Calculated properties

RbEuS2 [R-3m] by GGA-PBE → volume 29.4 Å³ per atom; vs experimental value: volume 28.12 Å³/atom (293 K, diffraction)
ScRu [Pm-3m], using the TiRu cell parameters by GGA-PBEsol → mean distance to the nearest neighbour 2.638 Å, mean distance from the Sc site to its 8 nearest neighbours 2.638 Å
RbHS [P4/nmm], start: HSE06 by G0W0@HSE06 → least direct gap by G0W0 from HSE06 6.15 eV, excess of the least direct gap over the band gap by G0W0 from HSE06 0.29 eV
PbC4O4 [I4/mcm] by r2SCAN, of the electrons alone, at long wavelengths → birefringence 0.357, refractive index 2.109
Li2OsP2 [P4/mbm] by PBEsol, harmonic → lowest optical phonon at Γ (negative if imaginary) by PBEsol 102 cm⁻¹, highest phonon at Γ without the LO shift by PBEsol 496 cm⁻¹, lowest phonon among the waves that double the cell (negative if imaginary) by PBEsol -63 cm⁻¹, most imaginary phonon (negative, or 0 if there is none) by PBEsol -63 cm⁻¹, top of the phonon spectrum by PBEsol 500 cm⁻¹
wurtzite AlN by HSE → theoretical smallest direct gap 5.541 eV; vs experimental value: band gap 6.2 eV (2H, direct)
NdYSbTe3 [Pmm2], wavelength: 633, thickness: 10 by r2SCAN+rVV10 → yellowness b* -10, chroma C* 11, share of sunlight that a flat surface absorbs 52 %, transmittance of daylight through a film 10 nm thick 52 %, width of the hyperbolic range of photon energy 1.29 eV, contrast of the reflectance between polarisations at 633 nm 12 points
Ni2Zn2Nb2O9 [P-3c1] by r²SCAN → magnetic moment 0.00 μB per atom
Ca3Ru2Ga2Si4 [Immm] by r²SCAN → bulk modulus 92 GPa
HgAuSCl [P21/m] by HSE → theoretical band gap 3.31 eV
Cs2Zr3O7 [P-1], gap: G0W0 by the Bethe-Salpeter equation (on r2SCAN's bands) → binding energy of the lowest singlet exciton by the Bethe-Salpeter equation 1.312 eV, height of the first bright exciton above the lowest singlet 15 meV, separation of the lowest singlet from the first that isn't dark 0.000 meV, total oscillator strength of the first bright exciton 0.13 per nm³, best-polarised oscillator strength of the first bright exciton 0.4 per nm³, height of the lowest singlet exciton above the lowest triplet 93.8 meV
Tl3SbS4 [I-43m] by HSE06 with spin-orbit coupling → theoretical band gap 1.50 eV
Mg2Si [Fm-3m], -1.6% biaxial strain in the (001) plane by DFT-LDA → energy relative to the unstrained cell 4.746 meV/atom, mean in-plane stress, positive in tension -2.358 GPa
MgAlB4 [P6/mmm] by GGA-PBE → formation energy -0.15 eV per atom
LiPt7 [Fm-3m] by r²SCAN → formation energy -0.28 eV per atom
Fe3GaO6 [Pna21] by r²SCAN → density 5.27 g/cm³, energy above competing phases 27 meV/atom, cohesive energy 5.15 eV/atom
Mg2SnSiO6 [R3], under uniaxial strain of +3% in the [0001] direction by GGA-PBE → theoretical band gap 3.61 eV
β-LiAg [Pm-3m] by r²SCAN → density of states within about 0.2 eV of the Fermi level 0.273 states/eV per atom, mean Fermi velocity 9.808 10⁵ m/s, Drude plasma energy (mean over directions) 7.731 eV, resistivity times mean free path, ρλ (mean over directions) 9.762 10⁻¹⁶ Ω m²
Sr2CaGa6 [P6/mmm] by r²SCAN → formation energy -0.59 eV per atom
Au6TeS2 [P42/nnm] by HSEsol → theoretical band gap 2.98 eV
Fe(IO3)3 [P63] by r²SCAN → largest atomic moment 3.93 μB, magnetisation 0.00 T, lead of parallel spins over the best other order -11 meV per magnetic atom; vs experimental value: ordered moment 4.08 μB (for Fe, 1.6 K, neutron powder diffraction)
Au3PS3 [R3c], point defect S_P (q = 0), 28-atom simulation cell by LAK (remark: doubtful) → net spin moment of the cell 0.333 μB, largest spin moment on one atom 0.112 μB
Mn3CuC [Pm-3m] by GGA-PBE → formation energy 0.10 eV per atom
30 nm of Ge with 5×10¹⁹ cm⁻³ As on 1×10¹⁷ cm⁻³ In, after 0.004 s at 700 °C by r2SCAN solubilities by mass action, with pair-diffusion equations → active dopant at the surface 1.84 10¹⁹ cm⁻³
H3C–Si–Si–Cl dimers by VASP (PBE, initial state) → Si 2p shift of the right atom 0.65 eV
Ge2SiH, sheet, with Cl for the outermost H by r²SCAN → ionization energy 6.04 eV
Ti2AgN (0001) surface [P63/mmc] by r²SCAN → surface energy 1.61 J/m²
Rb2NaCoO4 [I-42m] by GGA-PBE → theoretical least direct gap 0.58 eV
HgZn2Te3 [I-4m2] by Stillinger-Weber (force field) → volume 30.1 Å³ per atom
AlB2-type YB2 by WC → volume 11.9 Å³ per atom; vs experimental value: volume 12.12 Å³/atom (diffraction)
MgIr3 [P63/mmc] by GGA-PBE → density 16.82 g/cm³, cohesive energy 5.92 eV/atom, states at Fermi level 1.65 per eV per atom
WHfC2 [P-6m2] by revTPSS → density of states within about 0.2 eV of the Fermi level 0.309 states/eV per atom, mean Fermi velocity 7.138 10⁵ m/s